DFT-r2SCAN predicts that triclinic YAg₂CuF₈ (yttrium silver copper fluoride) (space group No. 2) (remark: has imaginary modes; may be too low, without LO-TO splitting) has a highest phonon frequency of 537 cm-1.
DFT-r2SCAN predicts that tetragonal ordered MgIn₀.₇₅Al₀.₂₅ (space group No. 123) has a permittivity at 633 nm (ε1) of -19 and a permittivity at 633 nm (ε2) of 26.
Experimentally, Li2GeO3 (Cmc21) has an optical gap of 6.0 eV. DFT-HSE06 predicts that orthorhombic lithium metagermanate (Li₂GeO₃) (space group No. 36) has a calculated band gap of 5.7 eV.
DFT-r2SCAN gives PtVO4 (space group I41md) a mean on site force constant (Pt) of 688 N/m, a mean on site force constant (V) of 300 N/m and a mean on site force constant (O) of 264 N/m.
Measurements on Sc2Co (I4/mcm) find a volume of 19.04 Å³/atom (diffraction). DFT-r2SCAN predicts that Sc2Co (space group I4/mcm) has a volume of 19 Å³/atom.
In the lab, MnB (Pnma) shows a thermal conductivity of 7.74 W/(m K) and a thermal conductivity of 7.7 W/(m K). DFT-r2SCAN gives CrB-type manganese monoboride (at T = 300 K) (remark: metallic, and in good metals electrons carry most of the heat; the lattice part leaves out scattering by electrons, so may be too high) an electronic thermal conductivity by Wiedemann Franz at 300 K (PBEsol) of 39 W/(m K), a lattice thermal conductivity (a) of 75 W/(m K), a lattice thermal conductivity (b) of 74 W/(m K) and a lattice thermal conductivity (c) of 93 W/(m K).
DFT-r2SCAN gives tetragonal V₂SiO₅ (space group No. 141) (-3% strain applied along the [001] axis) a mean transverse strain of 0.768 %.
DFT-HSE06 predicts that tetragonal Al₂CS (space group No. 122) has a calculated smallest direct gap of 2.520 eV.
As measured, CdS (P63mc) has a surface ionisation energy of 7.21 eV. DFT-r2SCAN predicts that a (311)-oriented surface of rock-salt cadmium sulfide (top layer a half layer of S, then Cd, from the bulk band edges) has a surface ionization energy of 5.8 eV.
DFT-r2SCAN gives tetragonal Ba₄Tc₃O₁₀ (barium technetium oxide) (space group No. 139) a mean Bader basin volume (Ba) of 21.7 Å³, a mean Bader basin volume (Tc) of 10.3 Å³ and a mean Bader basin volume (O) of 12.2 Å³.
r2SCAN+rVV10 with HSE06 band edges gives the silica(001) (I4̄2d)/scandium oxide (100) interface, lattice match 2 a valence offset (film less substrate) of -1.29 eV and a conduction offset (film less substrate) of 0.853 eV.
DFT-r2SCAN gives hexagonal Co₃LaSiB (space group No. 191) (remark: metallic, and in good metals electrons carry most of the heat) a bulk over shear modulus of 2.61, a longitudinal sound speed of 5.83 km/s, a transverse sound speed of 2.93 km/s, a mean sound speed of 3.29 km/s, a Debye temperature of 420 K and a minimum lattice thermal conductivity of 1.2 W/(m K).